Sc2SeS2 (Immm); r2SCAN; mass density 3.39 g/cm^3; formation energy ΔEcp relative to the most competing phases 13 meV atom⁻¹; E_coh 5.41 eV atom⁻¹
AgCa2LiF6 (R3); HSE06+BSE; lowest direct exciton binding energy 2.283 eV; index of refraction at 589 nm (excitons included) 1.567
hcp hafnium; r2SCAN; bulk resistivity at room temperature 28 μΩ-cm [observed: resistivity 30.6 μΩ cm (bulk)]
MnNiNa2O4 (P2/m); r2SCAN+U; hole effective mass along b 0.68 m_0; effective hole mass parallel to a 1.5 m_0
NbGaF8 (Amm2), lattice parameters set to InNbF8 values; r2SCAN+rVV10; calculated Eg^dir 3.411 eV
MoCrO4 (I41md); r2SCAN+U and HSE06; elastic modulus c11 458 GPa; elastic modulus c12 47.2 GPa; elastic modulus c13 160 GPa; elastic modulus c33 402 GPa; elastic modulus c44 126 GPa; elastic modulus c66 52.6 GPa
CsC10 (Im-3); r2SCAN shifted to the HSE06 gap; α at 589 nm (direct transitions only) 16 per μm; ideal solar cell efficiency for a 0.5 μm thick absorber with direct absorption only 22.6 %
NaBS2O8 (P2/c), at 300 K; r2SCAN; phonon thermal conductivity in the b direction inside one 100 nm grain 0.79 W/m-K
Rb2LiNiCl6 (P-3m1); r2SCAN+U+rVV10; ε′(633 nm) 2.5; imaginary part of the dielectric constant at a wavelength of 633 nm 0.36
Cs2LiAgCl4 (P4mm); r2SCAN+D3(BJ); ΔHf -1.9 eV atom⁻¹
C4H4N6 (Fdd2); r2SCAN+rVV10 shifted to the HSE06 gap; refractive index in the long-wavelength limit 1.74; high-frequency relative permittivity 3.01; index of refraction at 589 nm 1.77; birefringence Δn at long wavelengths 0.267; double refraction for 589 nm light 0.282; Abbe number Vd 33
TaLiTeO6 (R3); PBEsol; magnetization M 0.0 μ_B/atom
SnPd2Ca (R-3m); PBEsol; N(E) within ~0.2 eV of EF 0.487 states/eV per atom; mean magnitude of the group velocity on the Fermi surface 7.131 10⁵ m/s; polycrystalline shear modulus in the Voigt-Reuss-Hill approximation 30.66 GPa; Young's modulus (Voigt–Reuss–Hill average) 76.46 GPa; elastic stiffness constant C11 167.2 GPa; elastic stiffness constant C12 79.41 GPa
hexagonal Ti5Si3(10-10) deposited on cubic TiC(100), coincidence cell 2; r2SCAN+rVV10; work per unit area to separate the interface into two free surfaces 3.36 J m-2; shortest interatomic distance across the interface 2.07 angstrom; junction contact potential -0.963 eV
PbCsAsS4 (P21); r2SCAN+rVV10; E_hull 0.0 meV atom⁻¹; E_coh 3.44 eV atom⁻¹; mass density 4.46 g/cm^3; E_form (SOC) -0.657 eV atom⁻¹
Cu3CoSc4 (P4/mmm), -3.6% equibiaxial strain in (001); HSE06; calculated band-gap energy 0.0 eV
Ca19Sr (P4/mmm); r2SCAN (remark: metallic, and in good metals electrons carry most of the heat); bulk-to-shear modulus ratio 1.96; longitudinal sound velocity 4.27 km/s; S-wave velocity VS 2.35 km/s; average acoustic velocity 2.62 km/s; Debye temp. 222 K; amorphous limit of the lattice thermal conductivity 0.40 W/m-K
tetragonal scheelite BiVO4 (I41/a), Bi on V's site; r2SCAN with HSE06 band edges (remark: further charges may be stable); ZPL (h⁺ capture at q = -1) 1.67 eV; relaxation energy for hole capture in charge state -1 0.73 eV; average phonon energy for hole capture in charge state -1 67 meV; lower bound on the HR factor for hole capture at charge -1 11.0; emission maximum assuming radiative hole capture by a center of charge -1 0.94 eV
Na2GeBr4 (Pbam); r2SCAN+rVV10; E_hull 23 meV atom⁻¹; E_coh 3.00 eV atom⁻¹; mass density 3.78 g/cm^3
Sr3GeO5 (P4/ncc), V_O, direct coordinates 0.25 0.25 0.29, Wyckoff symbol 4c; DD-RSH-CAM (remark: further charges may be stable); (+2/+1) CTL above the VBM 3.91 eV; (+2/+1) CTL below the CBM 2.40 eV; (+1/0) CTL above the VBM 5.15 eV; (+1/0) CTL below the CBM 1.16 eV
Sr5SeS4 (C2/m), free carriers (electrons); r2SCAN + SOC; thermoelectric power at 900 K and a carrier density of 1e+18 cm⁻³ -639 μV/K; thermoelectric power at 900 K and a carrier density of 1e+19 cm⁻³ -441 μV/K; thermoelectric power at 900 K and a carrier density of 1e+20 cm⁻³ -247 μV/K; thermoelectric power at 900 K and a carrier density of 1e+21 cm⁻³ -83 μV/K
barium nitridoborate (P212121); HSE06; calculated band-gap energy 3.6 eV
strontium digermanide (R-3m); MACE-MPA-0 (machine-learned potential); bulk modulus B0 48 GPa
Al2In4P3Sb2As (R3), -0.75% equibiaxial strain in (10-10); vdW-DF2; E_strain 0.887 meV atom⁻¹; mean in-plane stress (negative in compression) -0.629 GPa
K7O2I3 (Cmmm); r2SCAN+rVV10; me* (DOS) 0.37 m_0; effective density of states for electrons at T = 300 K 5.7e+18 per cm³; energy of the next conduction band above the lowest one 0.62 eV; effective mass of a hole (m*h) 1.9 m_0; density of states effective mass of holes 3.5 m_0; NV (300 K) 1.6e+20 per cm³
Ta2BP (P63/mmc); PBEsol; lowest zone-center optical phonon frequency (negative if imaginary) 102.2 1/cm; ρab (phonon-limited, 300 K) 21.74 μΩ-cm; phonon contribution to the c-axis resistivity at 300 K 13.59 μΩ-cm; dimensionless electron–phonon coupling λel-ph 0.198; conduction-electron mean free path at 300 K 15.49 nm
CuSe (F-43m); r2SCAN; nearest-neighbour Cu–Se distance 2.36 angstrom
FeMgY2 (P4/mmm); r2SCAN + SOC; spin contribution to the magnetization 0.23 T
RuScGe (P-62m); r2SCAN; plasma frequency 2.9 eV; r.m.s. band velocity at the Fermi level 0.41 ×10⁶ m/s; N(EF) for both spins 0.31 per eV per atom; electron-phonon coupling strength 0.36; electron–phonon transport coupling constant λtr 0.59; phonon energy at which the cumulative transport electron-phonon coupling reaches half its total 14 meV
Cu2GeSiTe4 (Fmm2); r2SCAN+rVV10; Bader partial charge averaged over Cu sites 0.23 e; Bader partial charge averaged over Ge sites 0.42 e; Bader partial charge averaged over Si sites 0.77 e; Bader partial charge averaged over Te sites -0.41 e
La2Pd2O7 (Fd-3m); r2SCAN; E_hull 0.0 meV atom⁻¹; E_coh 5.29 eV atom⁻¹; mass density 6.90 g/cm^3
Ga4InN5 (I-4m2); SOGGA11-X; calculated Eg^dir 4.106 eV [observed: Ga4InN5 (alloy, P63mc): band gap 2.66 eV (film, 45 nm, band-edge photoluminescence peak)]